composition, source, volume of the conventional unit cell [Å³]
"C (cubic diamond, Fd-3m, 8 atoms per cell, X-ray diffraction)", lab-measured, 45.36